Computed values

Crystal & Space group & System & Theory & Remark & Result & experimental value \\
\hline
cubic Sc$_{2}$O$_{3}$(110) covered by rhombohedral AlF$_{3}$(10$\bar{1}$4) & - & - & r2SCAN+rVV10 with HSE06 band edges & - & VBM of AlF$_{3}$ relative to Sc$_{2}$O$_{3}$ -2.88 eV; CBM of AlF$_{3}$ relative to Sc$_{2}$O$_{3}$ 2.18 eV & - \\
BiInMoO6 & P-31c & - & r2SCAN & - & principal EFG component V$_{zz}$ at the O site -3.32 ×10²¹ V/m²; quadrupole asymmetry parameter for oxygen 0.84; O NQCC (absolute value) 2.05 MHz; frequency of the uppermost O NQR line 0.557 MHz & - \\
lanthanum titanium oxynitride & I2$_{1}$2$_{1}$2$_{1}$ & - & r2SCAN & - & NLO coefficient d$_{powder}$ 7.75 pm/V; max. d$_{SHG}$ (all polarizations parallel) 10.6 pm/V; Miller coefficient 0.026 pm/V & - \\
roterbärite (BiCuPdSe$_{3}$) & - & missing palladium atom (VPd) & r2SCAN with HSE06 band edges & - & transition level ε(2+/0) measured from the VBM 0.20 eV; transition level ε(2+/0) measured down from the CBM 0.81 eV; transition level ε(0/2−) measured from the VBM 0.45 eV; transition level ε(0/2−) measured down from the CBM 0.55 eV & - \\
La$_{2}$EuS$_{4}$ & I$\bar{4}$2d & - & r2SCAN shifted to the HSE06 gap & - & calculated absorption edge offset above E$_{g}$ 0.09 eV; direct absorption onset at α = 10 μm⁻¹ 2.23 eV; direct absorption coefficient at 589 nm 3.6 per μm; photovoltaic efficiency limit of a 0.5 μm film from direct optical transitions 23.8 % & - \\
Sn$_{2}$SSe$_{3}$ & C2 & - & PBEsol & doubtful & average ε$_{∞}$ 7.747; long-wavelength index of refraction (isotropic average) 2.783 & - \\
MgCd$_{4}$S$_{3}$Te$_{2}$ & Cm & - & PBEsol & - & cell volume per atom 27.9 Å³ per atom & - \\
ScInTe$_{3}$ & Cmc2$_{1}$ & indium antisite on the tellurium site (InTe), 4a (0, 0.06, 0.75) & DD-RSH-CAM & further charges may be stable & transition level ε(3+/+) measured from the VBM 0.16 eV; transition level ε(3+/+) measured down from the CBM 1.17 eV; transition level ε(+/−) measured from the VBM 0.91 eV; transition level ε(+/−) measured down from the CBM 0.42 eV & - \\
L12 CrPt3 & Pm-3m & +0.75% biaxial strain in the (001) plane & WC & - & D(E) averaged from about 0.2 eV below to about 0.2 eV above E$_{F}$ 1.250 states/eV per atom; Fermi velocity averaged over the Fermi surface 2.863 10⁵ m/s; spin polarization near the Fermi level 57.44 %; maximum local spin moment 2.698 Bohr magnetons & unstrained CrPt3 (Pm-3m): ordered moment 2.88 μB (for Cr, polarized neutron diffraction) \\
LiAg2SbS4 & I-4 & - & SOGGA11 & - & frequency of the lowest Γ-point optical mode (negative values denote imaginary frequencies) 40.04 cm⁻¹ & - \\
K$_{3}$Na$_{2}$ZnF$_{9}$ & P$\bar{3}$m1 & - & r2SCAN & - & calculated E$_{g}$ (insulating spin channel) 7.78 eV & - \\
SrGe2O5 & Cmce & - & r2SCAN & - & enthalpy of formation -2.24 eV per atom & - \\
CuPt$_{2}$F$_{12}$(011) slab & P$\bar{1}$ & terminated by F over F and F & r2SCAN+rVV10 & - & m$_{loc}$ of the uppermost Cu sites 0.82 Bohr magnetons & - \\
GdMoO5 & P21/c & - & r2SCAN & - & stiffness coefficient c$_{46}$ 5.6 GPa & - \\
AuIrO$_{4}$ & P2$_{1}$/c & - & r2SCAN & - & crystallographic density D$_{x}$ 10.86 g/cm^3; energy relative to competing phases 117 meV atom⁻¹; cohesive energy per atom 4.07 eV per atom; electronic density of states at the Fermi level N(E$_{F}$) 0.52 per eV per atom & - \\
MgNiF$_{5}$ & C2/c & - & r2SCAN+U & - & Néel temperature 15 K; mean-field ordering temperature 101 K; Weiss temperature θ$_{W}$ -97 K & - \\
La$_{2}$Pd$_{4}$Al$_{3}$Si & P$\bar{4}$m2 & - & HSE06 & doubtful & D(E) averaged from about 0.2 eV below to about 0.2 eV above E$_{F}$ 0.489 states/eV per atom & - \\
Sr2Rh3CuAs4 & P-4m2 & - & r2SCAN & - & ε$_{2}$^inter(0.5 eV) 69; ε$_{2}$^inter(0.75 eV) 42; ε$_{2}$^inter(1 eV) 27; ε$_{2}$^inter(1.25 eV) 19; ε$_{2}$^inter(1.5 eV) 16; ε$_{2}$^inter(2 eV) 7.9 & - \\
CrPSe3S & C2/m & (001) surface, ending in 2 Se over Se & r2SCAN+rVV10 & - & m$_{loc}$ of the uppermost Cr sites 2.79 Bohr magnetons & - \\
Sr$_{4}$Mg$_{3}$Al$_{5}$ & P6$_{3}$/mmc & - & r2SCAN & - & reflectivity for light of wavelength 450 nm 61 %; reflectivity for light of wavelength 550 nm 64 %; reflectivity for light of wavelength 633 nm 63 %; reflectivity for light of wavelength 650 nm 63 % & - \\
Hf4C2Sb & Cmcm & - & r2SCAN & - & colour parameter L* 71; a* (CIELAB colour) 6; yellowness (b*) 4; C*$_{ab}$ 7 & - \\
boron monoselenide & R$\bar{3}$m & 300 K & r2SCAN+rVV10 & - & cubic anharmonic force as a percentage of the harmonic force at classical thermal displacements 12; percentage contribution of four-phonon processes to the scattering of heat-carrying phonons 3; off-diagonal contribution to lattice thermal conductivity in percent 0.00 & - \\
Co$_{2}$(TeO$_{3}$)F$_{2}$ & Pnma & - & r2SCAN+U & - & maximum atomic magnetic moment μ$_{max}$ 2.62 Bohr magnetons; μ$_{0M}$ 0.00 T; ferromagnetic stabilization energy relative to the lowest competing magnetic order -9 meV per magnetic atom & - \\
In2SSe2 & I41md & - & optB86b-vdW & doubtful: it includes the strain energy of another functional's geometry & enthalpy of formation -0.47 eV per atom & - \\